DFT results

## intermetallic FeIr (P4/nmm)
r2SCAN meta-GGA results
mean atomic volume: 13.2 A^3/atom

## K3NpSe4 (potassium neptunium selenide) (P2/c)
r²SCAN+rVV10 results
hull distance: 55 meV/atom
crystal binding energy relative to isolated atoms: 3.76 eV per atom
ρ_calc: 4.43 g/cm^3
formation energy with SOC: -1.458 eV per atom

## ZnAl6As4Se4 (I-42m)
r²SCAN+rVV10 results
mean atomic volume: 23.2 A^3/atom

## hexagonal close-packed terbium
r2SCAN meta-GGA results
number of electrons in occupied 5d states per Tb atom: 2.1
centroid of the occupied Tb 5d PDOS (EF = 0): -1.07 eV

## Ba4Pt3O9 (barium platinum oxide) (P1)
r2SCAN meta-GGA results
elastic stiffness constant C24: -0.9 GPa
elastic stiffness constant C25: -1.8 GPa
elastic stiffness constant C26: 0.2 GPa
elastic stiffness constant C34: -2.4 GPa
elastic stiffness constant C35: 1.0 GPa
elastic stiffness constant C36: -0.4 GPa

## In7GaP4As4 (Pmm2), As-site Se (next to 4 In), 1 in 8
HSE06 hybrid DFT results
calculated maximum gap around the Fermi energy: 0.789 eV
calculated HOMO-LUMO gap: 0.000 eV

## intermetallic BaNi3 (P63/mmc)
r2SCAN meta-GGA results
E_form: 0.02 eV per atom

## germanium nitride (P31c), temperature: 300
r2SCAN meta-GGA results
phonon thermal conductivity along the c axis at 300 K from r2SCAN Boltzmann transport calculations: 59.21 W/m·K

## strontium metaborate (R-3c)
r²SCAN, of the electrons alone, at long wavelengths results
Δn: 0.115
real part of the refractive index: 1.626
measured: SrB2O4 (Pbcn): refractive index = 1.66 (powder, at 589 nm, greatest principal value, grain immersion)

## Tl2NiPd3Se6 (P-3m1)
r2SCAN meta-GGA results
hull distance: 0.0 meV/atom
crystal binding energy relative to isolated atoms: 3.48 eV per atom
ρ_calc: 7.65 g/cm^3
formation energy with SOC: -0.436 eV per atom

## IrCuSn4 (I41/amd)
r2SCAN meta-GGA results
zz component of the Cu electric-field-gradient tensor in its principal axis system: 0.11 ×10²¹ V/m²
EFG asymmetry parameter η at the Cu site: 0.00
magnitude of CQ(Cu): 0.570 MHz
highest pure quadrupole resonance frequency of copper: 0.285 MHz
zz component of the Sn electric-field-gradient tensor in its principal axis system: -6.89 ×10²¹ V/m²
EFG asymmetry parameter η at the Sn site: 0.82

## EuMoO4Cl (P-1)
r2SCAN meta-GGA results
energy separation between the spin-up and spin-down valence band maxima: 0.14 eV
CBM offset between the two spin channels: 3.07 eV

## ZrSiTe4 (Cmc21)
r²SCAN+rVV10 and r²SCAN results
elastic stiffness constant C44: 21.1 GPa
elastic stiffness constant C55: 23.3 GPa
elastic stiffness constant C66: 14.6 GPa

## intermetallic CaAg2Ga4 (C2/m)
r2SCAN meta-GGA results
hyperbolic bandwidth: 0.00 eV
mean interband ε″ (800–2500 nm): 46

## ScZr2Bi (Cmcm)
r2SCAN meta-GGA results
unscreened free-electron (Drude) plasma energy: 2.64 eV
minimum unscreened plasma energy over polarizations: 2.09 eV
lowest plasmon excitation energy: 16.31 eV
solar absorptivity of the opaque material: 48 %
T_lum (film thickness 10 nm): 26 %
hyperbolic bandwidth: 0.00 eV

## intermetallic PdAuBi6 (R-3)
r²SCAN+rVV10 results
ρλ figure of merit along the worst transport axis: 15.4 ×10⁻¹⁶ Ω m²

## GdCu3Mn4O12 (Im-3)
r²SCAN+U results
on-site magnetic moment m_Gd: -6.91 μ_B
on-site magnetic moment m_Cu: -0.64 μ_B
on-site magnetic moment m_Mn: 2.88 μ_B
on-site magnetic moment m_O: -0.10 μ_B

## AgSb2F11 (I4/mcm)
r2SCAN meta-GGA results
nearest-neighbour Sb–F distance: 1.86 Å
nearest-neighbour Ag–F distance: 2.61 Å

## intermetallic Mg2NiRh (Fm-3m)
r2SCAN meta-GGA results
ε2 at 0.5 eV excluding the intraband (Drude) term: 21
ε2 at 0.75 eV excluding the intraband (Drude) term: 28
ε2 at 1 eV excluding the intraband (Drude) term: 32
ε2 at 1.25 eV excluding the intraband (Drude) term: 29
ε2 at 1.5 eV excluding the intraband (Drude) term: 24
ε2 at 2 eV excluding the intraband (Drude) term: 15

## TaIr3(110) [Pm-3m] on a SnO2(110) [P42/mnm] substrate
r²SCAN+rVV10 results
remark: this method failed a lab check: work of separation
work of separation: 2.29 J/m^2

## Y2Cr2Si2C (C2/m)
r2SCAN meta-GGA results
nearest-neighbour Cr–C distance: 1.90 Å
nearest-neighbour Cr–Si distance: 2.47 Å
nearest-neighbour Y–C distance: 2.60 Å

## KCuO (potassium copper oxide) (I4/mmm)
r²SCAN + spin-orbit coupling results
remark: The undoped crystal's own electrons and holes change the coefficient by 10 μV/K or more up to 10¹⁸ per cm³ at 900 K, and the second set's often at heavier doping and lower temperature too. Those values hang on the gap, and on giving electrons and holes the same relaxation time. r2SCAN usually makes a gap too narrow; The holes are so heavy that they may hop rather than move in bands, which the calculation assumes
Seebeck coefficient Sa of the undoped material at 900 K: -963 μV/K
intrinsic c-axis thermopower at 900 K: -288 μV/K

## C20H30Se (C2)
r²SCAN+rVV10 results
nearest-neighbour C–H distance: 1.09 Å
C–C nearest-neighbor distance: 1.34 Å
nearest-neighbour C–Se distance: 1.98 Å

## Mg2Ga2SeS4 (P-3m1), Se on S's site, site 2d at 1/3 2/3 0.4, in the growth that favours it most
r²SCAN+rVV10 with HSE06 band edges results
ΔHf (EF = E_VBM + Eg/2): -0.09 eV

## MgZn4SeTe4 (R3m), at 1 GPa
DD-RSH-CAM results
calculated VBM–CBM gap: 2.15 eV

## Ti6Co4Si3Ge3 (Amm2)
DFT (PBEsol) results
mean atomic volume: 13.7 A^3/atom

## AgZnInSe3 (silver zinc indium selenide) (Cm), In-site Sn, in the growth that favours it most
r²SCAN+rVV10 with HSE06 band edges results
ΔHf (EF = E_VBM + Eg/2): 0.47 eV

## NiCuSb2 (nickel copper antimonide) (P-3m1), +2% biaxial strain in the (11-20) plane, other dimensions held
DFT (PBEsol) results
softest optical mode frequency at q = 0 (negative if unstable): 103.4 cm-1

## Dy2Fe12As7 (dysprosium iron arsenide) (P-6), double counting: fixed, bands: r2scan, kelvin: 600, wavelength: 5000
r²SCAN+DMFT at 600 K with no U on the anions and a fixed double counting results
remark: 4f levels left out
band gap in the paramagnetic state (DMFT optics): 0.0 eV
5000 nm optical reflectivity within DMFT: 80 %
α_DMFT(λ = 5000 nm): 22.4 per μm
DMFT optical spectral weight below 0.5 eV relative to band theory: 105 %
solar absorptance αs of a planar surface (DMFT): 46 %
daylight transmittance of a 10 nm film of the metal from dynamical mean-field theory: 31 %

## YZr3N (yttrium zirconium nitride) (Pmn21)
r2SCAN meta-GGA results
elongation of the crystal's equilibrium form: 1.06
flatness of the crystal's equilibrium form: 1.222
fraction of the Wulff shape covered by the predominant {hkl} family: 33 %
area-weighted mean surface energy from the Wulff construction: 1.56 J/m^2
energy of formation of a 5 nm nanocrystal: -0.492 eV per atom
sphericity (Wulff construction): 0.94

## MgVO2 (magnesium vanadium oxide) (C2/m)
DFT (PBEsol) results
E_form: -2.26 eV per atom

## NiSe6I2 (P-1)
rVV10 results
remark: doubtful: the gap is so narrow that the bands may be inverted
average electron effective mass: 0.69 m_0